Computed values

Formula; Space group; System; Functional; Result; expt.
TlTiNbO5 (thallium titanium niobium oxide); P21/m; -; r2SCAN+rVV10; "density ρ 5.95 g/cm^3; decomposition energy (negative if stable) 20 meV atom⁻¹; cohesion energy 6.26 eV atom⁻¹"; -
Mo8P5; Pm; -; r2SCAN; "transport spin polarisation Pt (negative for minority spin) 0.0 %; lowest plasma frequency ωp along any direction 1.69 eV; largest principal plasma frequency 4.41 eV; resistivity–mean free path product 18.9 10⁻¹⁶ Ω m²; ρλ along the best axis 9.0 10⁻¹⁶ Ω m²; ρλ figure of merit along the least favorable axis 47.4 10⁻¹⁶ Ω m²"; -
Lu-Nb-Ru-Os compound Lu2NbRuOs2; P4/mmm; -; r2SCAN; ΔEf -0.4 eV atom⁻¹; -
RbAg2BaTe4 (rubidium silver barium telluride); I4mm; -; r2SCAN; "density ρ 6.02 g/cm^3; decomposition energy (negative if stable) -2 meV atom⁻¹; cohesion energy 3.07 eV atom⁻¹; Fermi-level density of states 0.25 per eV per atom"; -
α-nickel(II) sulfide; -; -; PBE; "DOS within ~0.2 eV of EF 0.668 states/eV per atom; Fermi-surface average of vF 3.554 10⁵ m/s; unscreened plasma energy averaged over polarisation directions 4.448 eV; Drude plasma frequency for light polarized in the basal plane 3.823 eV; Drude plasma energy ħω_p along the c axis 5.489 eV; (ρλ)_avg over directions 11.30 10⁻¹⁶ Ω m²"; -
SrGaGeH; P3m1; biaxial ε∥ = +1%, (0001) plane; PBEsol; compression modulus 49 GPa; -
YH2Se2Br; P21/m; -; rev-vdW-DF2; volume 21 Å³/atom; -
sodium (Na); Im-3m; biaxial ε∥ = -0.5%, (110) plane; PBEsol; resistivity ρ at 300 K 4 uOhm cm; unstrained Na (Im-3m): resistivity = 4.75 μΩ cm (298 K)
Li-Ga compound Li11Ga3; P2/m; -; PBE; volume 17 Å³/atom; -
ScAlSb2O6; R3; -; HSE06+D3; calculated bandgap energy 3.9 eV; -
Cr3O5; C2/c; -; r2SCAN+U; "density ρ 4.96 g/cm^3; Fermi-level density of states 0.139 per eV per atom"; -
NaLiGa2S4 (sodium lithium gallium sulfide); I-4; -; r2SCAN+rVV10; ΔEf -1.1 eV atom⁻¹; -
dicalcium plumbide (Ca2Pb); P63/mmc; -; r2SCAN+rVV10; "density ρ 5.23 g/cm^3; decomposition energy (negative if stable) 14 meV atom⁻¹; cohesion energy 3.21 eV atom⁻¹; Fermi-level density of states 0.09 per eV per atom"; -
cubic Laves phase NaPt2; -; -; r2SCAN; "density ρ 12.98 g/cm^3; decomposition energy (negative if stable) -195 meV atom⁻¹; cohesion energy 4.58 eV atom⁻¹; Fermi-level density of states 0.35 per eV per atom"; -
half-Heusler LuPtSb; F-43m; -; PBE; "density ρ 11.66 g/cm^3; decomposition energy (negative if stable) -183 meV atom⁻¹; cohesion energy 5.29 eV atom⁻¹; Fermi-level density of states 0.01 per eV per atom"; -
YAl2Si2 (yttrium aluminum silicide); P-3m1; -; r2SCAN; compression modulus 83 GPa; -
Zr-W-Ir compound Zr3W2Ir3; P63/mcm; -; PBE; calculated bandgap energy 0.0 eV; -
Ti2CS MAX phase; -; -; r2SCAN+rVV10; "density ρ 4.69 g/cm^3; decomposition energy (negative if stable) -54 meV atom⁻¹; cohesion energy 6.62 eV atom⁻¹; Fermi-level density of states 0.23 per eV per atom"; density = 4.62 g/cm³ (theoretical density from lattice parameters)
Ca-Mg-Cu compound CaMgCu4; F-43m; -; r2SCAN; magnetization M 0.0 μB/atom; -
wurtzite germanium carbide; -; at 1.5 gigapascals; TPSS; me* 0.33 m_e; -
InTaS2 (indium tantalum sulfide); P63/mmc; -; r2SCAN+rVV10; "flat-surface solar absorptance 57 %; localized surface plasmon resonance quality factor −ε1/ε2 at 633 nm 0.00; power reflection coefficient at 633 nm 34 %; visible light transmittance of a film 10 nm thick 45 %; ΔR between polarizations at 633 nm 12 points; ωp,mid/ωp,max (principal values) 1"; -
4H-Ag; P63/mmc; -1.5% biaxial strain in the (0001) plane; LDA; volume 16 Å³/atom; unstrained Ag (P63/mmc): volume = 18.04 Å³/atom (diffraction)
hexagonal close-packed magnesium; -; at 4 gigapascals; PBEsol; "basal-plane ρλ 9.817 10⁻¹⁶ Ω m²; (ρλ)_c 8.976 10⁻¹⁶ Ω m²"; -
Ta2AsP; P-6m2; -; r2SCAN; ΔEf -0.8 eV atom⁻¹; -
SiHCl; Pnma; -; the Bethe-Salpeter equation (on r2SCAN's bands); "lowest singlet exciton binding energy from the Bethe–Salpeter equation 1.007 eV; splitting between the lowest singlet and the lowest bright exciton 0.000 meV; total oscillator strength of the first bright excitonic transition 2.61 per nm³; polarization-maximized oscillator strength of the lowest bright excitonic transition 7.8 per nm³; E(S1) − E(T1) 259.4 meV"; -
BaGa2Te4 (barium gallium telluride); Cccm; -; r2SCAN; magnetization M 0.0 μB/atom; -
YCuSe2 (yttrium copper selenide); P3m1; -; HSE06; ΔEf -1.5 eV atom⁻¹; -
LiBGeS4; I-4; -; PBEsol; calculated bandgap energy 2.5 eV; -
Ruddlesden-Popper barium orthostannate; I4/mmm; +0.8% [001] uniaxial strain; optB88-vdW; me* 0.37 m_e; -
Cu2Ga2Te3S; C2; -; r2SCAN; volume 25 Å³/atom; -
CrNi3B4 (chromium nickel boride); Pmm2; -; r2SCAN; compression modulus 287 GPa; -
LiZn2BO4; Pc; -; PET-OMAD, quasi-harmonic to first order (on a structure that the potential relaxed and DFT didn't); "MLIP-predicted CLTE at T = 300 K, averaged over the three axes 7.0 ×10⁻⁶ K⁻¹; average coefficient of linear thermal expansion between 300 and 1000 K from a machine-learned interatomic potential 9.6 ×10⁻⁶ K⁻¹; thermodynamic Grüneisen parameter at 300 K computed with a machine-learned interatomic potential 0.93"; -